First-principles data

antiperovskite InLa3N (No. 221) / DFT-PBEsol / volume: 26.0 Å³ per atom [lab value: volume 26.96 Å³/atom (diffraction)]
Bi7AlGa6 (No. 160) / PET-MAD-S 1.6 (machine-learned potential) / isotropic shear modulus μ (Hill approximation): 23.80 GPa / Young's modulus (Voigt–Reuss–Hill average): 60.33 GPa / elastic stiffness c11: 80.78 GPa / elastic stiffness c12: 27.57 GPa / elastic stiffness c13: 21.85 GPa / elastic stiffness c33: 85.49 GPa
LaGeF7 (P21/c) / DFT-r2SCAN / size of the Ge NMR quadrupolar coupling CQ: 2.02 MHz / highest-frequency Ge NQR line: 0.312 MHz
Rb2SbSeCl5 (No. 107) / DFT-r2SCAN / calculated energy band gap: 0.26 eV
CaMg2P2 (P-3m1) / DFT-r2SCAN / bulk modulus K: 61 GPa
Fe2Ti3NbP6O24 (No. 1) / r²SCAN+U / C44: 53.9 GPa / C55: 51.6 GPa / C66: 48.0 GPa / C14: 5.1 GPa / C15: -2.8 GPa / C16: 3.8 GPa
IrV2N (No. 160) / DFT-r2SCAN / occupation n_3d per V atom: 3.7 / occupied V 3d band center relative to the Fermi level: -2.94 eV / occupation n_5d per Ir atom: 7.9 / occupied Ir 5d band center relative to the Fermi level: -3.69 eV / occupation n_2p per N atom: 4.1 / occupied N 2p band center relative to the Fermi level: -6.81 eV
FeBaF4 (No. 36) / PBEsol+U (remark: signs depend on the cell's orientation) / piezoelectric stress coefficient e15: -0.05 C/m² / piezoelectric stress coefficient e24: 0.50 C/m² / piezoelectric stress coefficient e31: 0.02 C/m² / piezoelectric stress coefficient e32: -0.18 C/m² / piezoelectric stress coefficient e33: -0.43 C/m²
Ga4Co3Li(001) surface (No. 47) / DFT-r2SCAN / WF: 3.30 eV
VSb2 on a GaAs(100) substrate / DFT-r2SCAN / interface energy E_int: 0.82 J/m^2
amorphous Al35Si35K25Sr5 oxide / r²SCAN+rVV10 (remark: a learned potential made the glass; the cells have voids) / mass per unit volume: 2.52 g/cm^3
hexagonal NiMg2 / DFT-r2SCAN / magnetization M: 0.00 μ_B/atom
ErNaGeO4 (No. 62) / DFT-r2SCAN / vibrational Helmholtz free energy at 50 K: 64 meV per atom / vibrational Helmholtz free energy at 100 K: 63 meV per atom / vibrational Helmholtz free energy at 200 K: 53 meV per atom / vibrational Helmholtz free energy at 298 K: 35 meV per atom / vibrational Helmholtz free energy at 600 K: -57 meV per atom / vibrational Helmholtz free energy at 1000 K: -233 meV per atom
Mn2MoGeN (No. 123) / DFT-r2SCAN / magnetic moment on the molybdenum atom: -0.03 μ_B
amorphous silicon-nitrogen (83 at.% Si and 17 at.% N, ρ = 2.444 g/cm³) / r²SCAN+rVV10 (remark: a learned potential made the glass) / modulus of elasticity: 129.432 GPa / mean coordination: 3.814 / average bond length: 2.203 Å / formation energy: -0.051 eV atom⁻¹ / pressure (−Tr(σ)/3): -0.647 GPa
GaHf3C (No. 63) / DFT-r2SCAN / color coordinate L*: 73 / colour parameter a*: -1 / CIE 1976 b* coordinate: 6 / C* (CIELAB color): 6
CuLiP(001) surface (No. 129) / RPBE (remark: on (001), next to P) / final-state energy EFS for H2 dissociation (adjacent fragments, RPBE): 0.09 eV
Co2Zn (P-3m1) / DFT-r2SCAN / formation energy: 0.03 eV atom⁻¹
PdOsSc2 (No. 123), constrained to the Sc2OsNi lattice / HSEsol (remark: doubtful) / ⟨vF⟩: 6.341 10⁵ m/s
TbCu2Ge2 (I4/mmm) / DFT-r2SCAN / occupation n_4p per Ge atom: 3.2 / occupied Ge 4p band center relative to the Fermi level: -3.61 eV
UBaTlSe4 (No. 107) / DFT-HSE06 / calculated energy band gap: 1.53 eV
Al2CuV (No. 123) / DFT-r2SCAN / shear modulus μ: 71.0 GPa / modulus of elasticity: 179 GPa / Poisson's ratio σ: 0.26 / theoretical density: 5.13 g/cm^3 / K: 122 GPa / universal elastic anisotropy index: 3.7
Fe3O2F4 (No. 6) / r²SCAN+U / average Bader volume of Fe: 8.4 Å^3 / average Bader volume of O: 13.5 Å^3 / average Bader volume of F: 12.6 Å^3
PtTl2 (I4/mcm) / DFT-r2SCAN / volume: 22.6 Å³ per atom [lab value: volume 21.58 Å³/atom (diffraction)]
Mo10Ag6O33 (No. 2), self-trapped hole polaron / DFT-r2SCAN / trapping energy: 0.72 eV / Et − Ev: 1.37 eV / lattice distortion energy: 0.65 eV
HgZn2CdSeTe3 (No. 8), under biaxial strain of +2% in the (001) plane / PET-OMAD-S+D3(BJ) (machine-learned potential) / minimum optical phonon frequency ω_min at the Γ point (imaginary modes negative): 20.05 1/cm
Y4La3S8(110) surface (No. 12), top layer 4 S, then LaY3 and, on the other side, top layer La2Y, then 4 S / DFT-r2SCAN / avg. surface energy γs: 1.14 J/m^2 / tensile surface stress averaged over both faces and all in-plane directions: -0.3 N/m
Au2PdY(100) surface (No. 59), top layer Au2PdY, then Au2PdY / DFT-r2SCAN / WF: 3.99 eV
Ba3ZnNb2O9 (P-3m1), at 300 K / DFT-r2SCAN / a-axis lattice thermal conductivity: 4.0 W m-1 K-1 / lattice contribution to the b-axis thermal conductivity: 4.0 W m-1 K-1 / κL along c: 3.5 W m-1 K-1
BaBiO3 (Pm-3m) / MACE-MPA-0 (machine-learned potential) / volume: 17.3 Å³ per atom [lab value: BaBiO3 (C2/m): volume 16.35 Å³/atom (diffraction)]
an amorphous solid of 31.2% In2O3, 31.2% Ga2O3, 37.5% ZnO by moles / r²SCAN+rVV10 (remark: a learned potential made the glass) / κ_min (Cahill-Pohl, 300 K): 0.93 W m-1 K-1 / high-temperature k_min from the Cahill model: 1.0 W m-1 K-1 / P-wave velocity VP: 4.97 km/s / transverse sound velocity: 2.57 km/s
Ba2Mn(OH)6 (P21/c) / r²SCAN+U / effective mass of electrons: 0.44 m_e